Values from experiment

- ZrBr3 (β-TiCl3 type, P63/mcm, Z = 2, X-ray diffraction): cell volume V (lab-measured) 249.4 Å³, or 31.17 Å³ per atom
- HoNi2B2C (I4/mmm, Z = 2, 295 K, neutron diffraction): cell volume V (lab-measured) 130.3 Å³, or 10.86 Å³ per atom